Calculated properties

## Ti3SiC2 (titanium silicon carbide) (No. 194)
r²SCAN results
shear modulus G: 148 GPa
Young's modulus E: 354 GPa
negative ratio of transverse to axial strain: 0.20
calculated density: 4.51 g/cm^3
bulk modulus (K): 193 GPa
universal elastic anisotropy index: 0.02
expt.: shear modulus 133.6 GPa (298 K, ultrasonic sound velocity), Young's modulus 343 GPa (300 K, resonant ultrasound spectroscopy), Poisson's ratio 0.2, density 4.5 g/cm³ (312 MAX phase), bulk modulus 206 GPa (diamond-anvil cell XRD)